DFT results

r²SCAN+rVV10 gives Ge2OF2 in C2/m a hole mass (at 8° from the normal to the bc plane) of 0.62 m_e, a hole mass (at 8° from c) of 1.3 m_e and a hole mass (along b) of 3.4 m_e.
r²SCAN+U gives CrP2O6 in C2/c an electron mass (along a) of 3.0 m_e and an electron mass (along b) of 3.7 m_e.
DFT-r2SCAN predicts that AlMn2 in Cmcm has a volume of 14.2 Å³ per atom.
DFT-r2SCAN gives PtPd4Ta2 in C2/m a colour CIELAB (L*) of 76, a colour CIELAB (a*) of 2, a colour CIELAB (b*) of -3 and a colour CIELAB (C*) of 4.
DFT-r2SCAN gives the (010) surface of Y3Si5ON9 in Pbcm (ending in SiO (out of SiON2) over 2 N, from the bulk band edges) a surface electron affinity of 2.81 eV.
M11-L predicts that Ir2ScAs2 in Fmmm has a density of states within about 0.4 eV of the Fermi level of 0.562 states/eV per atom.
r²SCAN with HSE06 band edges gives an yttrium monovacancy (VY) in Y3LaO6 in C2 (growth environment most conducive to this defect, lattice site 4c (0.25, 0.03, 0.53)) a formation energy with Fermi level at valence band top (charge +3) of 2.88 eV, a formation energy with Fermi level at valence band top (charge +2) of 3.60 eV, a formation energy with Fermi level at valence band top (charge 0) of 5.13 eV, a formation energy with Fermi level at valence band top (charge -2) of 8.36 eV and a formation energy with Fermi level at valence band top (charge -3) of 10.06 eV.
DFT-r2SCAN gives Au6Pd12Hf in R-3 a volume of 15.9 Å³ per atom.
r²SCAN+rVV10 gives Ag2GeSiSe4 in Pmn21 a hole mass (along a) of 0.25 m_e, a hole mass (along b) of 0.64 m_e and a hole mass (along c) of 3.2 m_e.
PET-OMat-S (machine-learned potential) predicts that Al2TaC2 in C2/c has a volume of 11.9 Å³ per atom.
vdW-DF-cx gives Pd in Fm-3m an isotropic shear modulus of 52.0 GPa, an isotropic Young's modulus of 143 GPa, an isotropic Poisson's ratio of 0.378, an elastic constant C11 of 235 GPa, an elastic constant C12 of 177 GPa and an elastic constant C13 of 177 GPa. As measured, it has a shear modulus of 50 GPa, a Young's modulus of 123 GPa (polycrystal, 293 K), a Poisson's ratio of 0.38, a C11 of 227.1 GPa (single crystal, 300 K) and a C12 of 173 GPa (single crystal, 298 K).
DFT-r2SCAN gives Nb2Cr3Ru in P63/mmc a nearest neighbours (Cr–Cr) of 2.37 Å, a nearest neighbours (Cr–Ru) of 2.54 Å and a nearest neighbours (Nb–Ru) of 2.89 Å.
DFT-r2SCAN gives GaIn2ScN4 in Pmn21 a bulk modulus of 154 GPa.
r²SCAN+rVV10 with HSE06 band edges gives sulfur-site nitrogen (NS) in Ga2TeS2 in I41md (remark: further charges may be stable) an emission width at 300 K (electron capture at charge 0) of 0.42 eV.
r²SCAN with HSE06 band edges predicts that the VPt3–In2AsP(110) interface (remark: this method failed its lab check) has an electron barrier of 0.17 eV and a hole barrier of 0.58 eV.
DFT-r2SCAN predicts that Y6C2NSe3 in C2/m has a volume of 19.7 Å³ per atom.
MACE-MPA-0+D3(BJ) (machine-learned potential) predicts that ZrAl2CaO6 in R3 has a lowest optical phonon at the zone centre (negative if imaginary) of 171.1 cm⁻¹.
EAM (force field) predicts that B2 nickel monoaluminide has a volume of 11.4 Å³ per atom. As measured, it has a volume of 11.96 Å³/atom (diffraction).
DFT-HSE06 gives F substituting for O (site 2 of 3) in Y4S3O4 in Amm2 (1 in 12) (remark: doubtful: a hybrid seldom loses a moment, so this one has probably kept a false state from its start) a computed widest gap near the Fermi level of 1.784 eV, a computed gap between filled and empty levels of 0.000 eV, a net spin moment of the cell of 0.000 μB and a largest spin moment on one atom of 0.000 μB.
DFT-r2SCAN predicts that the (0001) face of Sn2Ag2ScY in P3m1 (terminated by a half-occupied layer of Y over Sn and, on the other side, terminated by a half-occupied layer of Y over Ag) has a mean surface energy of 1.33 J/m² and a mean tensile surface stress averaged over directions of -0.6 N/m.
r²SCAN+rVV10 with HSE06 band edges gives indium-site tin (SnIn) in In2Ca3As4 in Pnnm a unpaired electrons (charge +1) of 0.00 and a unpaired electrons (charge 0) of 1.
r²SCAN+rVV10 predicts that HoHg(110) deposited on rhombohedral Al2O3(01-12) (remark: this method failed a lab check: work of separation) has a work of separation of 1.41 J/m².
r²SCAN + spin-orbit coupling predicts that n-type carriers in holmium trihydride (HoH3) in P-3c1 (remark: The undoped crystal's own electrons and holes change the coefficient by 10 μV/K or more up to 10¹⁹ per cm³ at 300 K, up to 10²⁰ at 600 K and up to 10²⁰ at 900 K, and the second set's often at heavier doping and lower temperature too. Those values, of which some even have their sign reversed, hang on the gap, and on giving electrons and holes the same relaxation time. r2SCAN usually makes a gap too narrow. In the DFT code and without spin-orbit coupling, HSE06 gives these bands a gap of 0.18 eV) has a Seebeck coefficient at 900 K (doping 1e+18 per cm³) of 11 μV/K, a Seebeck coefficient at 900 K (doping 1e+19 per cm³) of -5 μV/K and a Seebeck coefficient at 900 K (doping 1e+20 per cm³) of -99 μV/K.
DD-RSH-CAM gives antimony-site tellurium (TeSb) in AgK2Sb in Cmcm a transition level above valence band (+1/0) of 2.04 eV and a transition level below conduction band (+1/0) of 0.05 eV.
r²SCAN with HSE06 band edges predicts that antisite gallium on the indium sublattice (GaIn) in GaIn3N4 in Cm (2a site (0, 0, 0), in equilibrium with the host's decomposition products) has a formation energy with Fermi level at valence band top (charge 0) of 0.01 eV.
evGW0 from r²SCAN gives Y2CS in P63/mmc a least direct gap by evGW0 of 1.03 eV.
DFT-HSE06 predicts that the (100) face of Ga2Zn2Mn3 in C2/m (t_film = 13.4 Å) has a density of states within about 0.2 eV of the Fermi level of 0.344 states/eV per atom, a spin polarisation near the Fermi level of -25.04 % and a largest spin moment on one atom of 3.965 μB.
r²SCAN+D3(BJ) gives oxygen (O) in Cmcm a volume of 11.3 Å³ per atom.
DFT-r2SCAN predicts that Y3Cu11Si4 in P63/mmc has a shear modulus of 58.8 GPa, a Young's modulus of 153 GPa, a Poisson ratio of 0.30, a density of 6.89 g/cm³, a hydrostatic bulk modulus of 127 GPa and a universal anisotropy index of 0.08.
DFT-PBEsol gives Rh2Ir3 in I4/mmm a volume of 13.8 Å³ per atom.
DFT-PBEsol predicts that Pb2FeNbO6 in Fm-3m (remark: not the ground state) has a computed band gap of 0.00 eV. As measured, PbFe0.5Nb0.5O3 (perovskite, Cm) has a band gap of 2.55 eV (powder, UV-Vis spectroscopy).
DFT-r2SCAN gives Mg14ScY in P4/mmm (remark: metallic, and in good metals electrons carry most of the heat) a bulk over shear modulus of 1.53, a longitudinal sound speed of 6.05 km/s, a transverse sound speed of 3.57 km/s, a mean sound speed of 3.96 km/s, a Debye temperature of 413 K and a minimum lattice thermal conductivity of 0.90 W/(m K).